Simulation summary

[PBEsol] monoclinic SnCdPb2Se2S2 (Pm): volume = 25 Å³ per atom
[r2SCAN+rVV10] Sn2GeSe6 (R-3): volume = 25 Å³ per atom
[r²SCAN] orthorhombic Sn6Fe4Mn2Sc (Cmmm): volume = 18 Å³ per atom
[PET-OMAD-S (machine-learned potential)] Rb2HfIBr5 (I4mm): volume = 35 Å³ per atom
[r2SCAN+SOC] tetragonal ZnMgSr2 (P4mm): volume = 34 Å³ per atom
[vdW-DF3-opt1] trigonal PtZr2S6 (P-31m): volume = 21 Å³ per atom
[r2SCAN+SOC] rhombohedral Al3GaHf2 (R-3m): volume = 17 Å³ per atom
[PBEsol] IrCu3 (Pmmm): volume = 12 Å³ per atom
[r²SCAN] tetragonal MnZrGe (I4/mmm): volume = 17 Å³ per atom
[PBEsol+D3] Al2NP (Pmn21), at 3 GPa: volume = 14 Å³ per atom
[r2SCAN+U] orthorhombic MnCaSiO4 (Pnma): volume = 13 Å³ per atom
[MACE-MPA-0+D3(BJ) (machine-learned potential)] monoclinic AsH (Cm): volume = 17 Å³ per atom
[r²SCAN] cubic ZnPd2Zr (Fm-3m): volume = 16 Å³ per atom
[r²SCAN] Na2MnNp2S6 (C2/m): volume = 24 Å³ per atom
[PBEsol] rhombohedral TiSrO3 (R-3c): volume = 12 Å³ per atom [experimental value: TiSrO3 (Pm-3m): volume = 11.91 Å³/atom (diffraction)]
[PBEsol] triclinic GaInCuAuTe2Se2 (P1): volume = 27 Å³ per atom
[r²SCAN] tetragonal AlFe6V (P4/mmm): volume = 12 Å³ per atom
[r2SCAN+U] monoclinic FeYGe2O7 (C2/m): volume = 12 Å³ per atom [experimental value: FeYGe2O7 (P21/m): volume = 12.26 Å³/atom (diffraction)]
[r²SCAN] monoclinic Tm2Sr3Si5 (P2_1/m): volume = 24 Å³ per atom
[r2SCAN+rVV10] rhombohedral GeSbTe3 (R-3): volume = 33 Å³ per atom
[HSE06] BeMgCdSSe2 (Pmn21), 2 + 2 superlattice: volume = 23 Å³ per atom
[SevenNet-l3i5 (machine-learned potential)] monoclinic Ir2Cr2C (C2/m): volume = 12 Å³ per atom
[r2SCAN+rVV10] orthorhombic ThMnRbS3 (Cmcm): volume = 26 Å³ per atom
[r²SCAN] tetragonal BeGeAs2 (I-42d): volume = 20 Å³ per atom